Computed values

Experimentally, Pb (Fm-3m) has an electron–phonon coupling constant of 1.5 and a superconducting temperature of 7.193 K (fcc). With r²SCAN, we obtain for fcc lead a λ_ep of 1.63, a critical temperature for superconductivity of 6.7 K, a T_c^aniso of 7.0 K, a superconducting transition temperature from the McMillan formula of 6.2 K, a superconducting transition temperature from the Allen–Dynes formula of 6.9 K and a superconducting gap parameter Δ of 1.3 meV.

Calculations on TiW3 in Fm-3m with PBEsol + spin-orbit coupling yield a λ_ep of 0.34, a proportion of the total e-ph coupling strength λ carried by the three lowest-lying branches of 31 %, a critical temperature for superconductivity of 0.00 K, a T_c^aniso of 0.00 K, a phonon-enhanced Sommerfeld coefficient of 10 mJ/(K² mol of formula units) and a N_↑(E_F) + N_↓(E_F) of 0.82 per eV per atom.

Calculations on AlCo2Si2 in P-3m1 with r²SCAN yield a λ_ep of 0.16, a proportion of the total e-ph coupling strength λ carried by the three lowest-lying branches of 23 %, a critical temperature for superconductivity of 0.00 K, a T_c^aniso of 0.00 K, a phonon-enhanced Sommerfeld coefficient of 3.9 mJ/(K² mol of formula units) and a N_↑(E_F) + N_↓(E_F) of 0.28 per eV per atom.

Calculations on LaPPd in P63/mmc with r²SCAN yield a λ_ep of 0.16, a proportion of the total e-ph coupling strength λ carried by the three lowest-lying branches of 15 %, a critical temperature for superconductivity of 0.00 K, a T_c^aniso of 0.00 K, a phonon-enhanced Sommerfeld coefficient of 1.2 mJ/(K² mol of formula units) and a N_↑(E_F) + N_↓(E_F) of 0.15 per eV per atom.

Experiment gives Ge3LaRh (I4mm) an electron–phonon coupling constant of 0.34 (body-centred tetragonal, non-centrosymmetric, single crystal, by McMillan's formula, specific heat with McMillan inversion) and a superconducting temperature of 0.39 K (by heat capacity, on a single crystal). Calculations on Ge3LaRh in I4mm with r²SCAN yield a λ_ep of 0.37, a proportion of the total e-ph coupling strength λ carried by the three lowest-lying branches of 24 %, a critical temperature for superconductivity of 0.14 K, a T_c^aniso of 0.17 K, a superconducting transition temperature from the McMillan formula of 0.17 K and a superconducting transition temperature from the Allen–Dynes formula of 0.17 K.

With r²SCAN, we obtain for Ag4Ge4Y3 in Immm a λ_ep of 0.24, a proportion of the total e-ph coupling strength λ carried by the three lowest-lying branches of 25 %, a critical temperature for superconductivity of 0.00 K, a T_c^aniso of 0.00 K, a phonon-enhanced Sommerfeld coefficient of 6.5 mJ/(K² mol of formula units) and a N_↑(E_F) + N_↓(E_F) of 0.20 per eV per atom.

In the lab, La7Ni3 (P63mc) shows a superconducting temperature of 2.4 K (single crystal, resistivity and specific heat). With r²SCAN, we obtain for La7Ni3 in P63mc a λ_ep of 1.17, a proportion of the total e-ph coupling strength λ carried by the three lowest-lying branches of 18 %, a critical temperature for superconductivity of 5.6 K, a T_c^aniso of 5.6 K, a superconducting transition temperature from the McMillan formula of 5.5 K and a superconducting transition temperature from the Allen–Dynes formula of 5.9 K.

With r²SCAN, we obtain for LuSn2Zn in P4/nmm a λ_ep of 0.66, a proportion of the total e-ph coupling strength λ carried by the three lowest-lying branches of 45 %, a critical temperature for superconductivity of 1.4 K, a T_c^aniso of 1.4 K, a superconducting transition temperature from the McMillan formula of 1.7 K and a superconducting transition temperature from the Allen–Dynes formula of 1.8 K.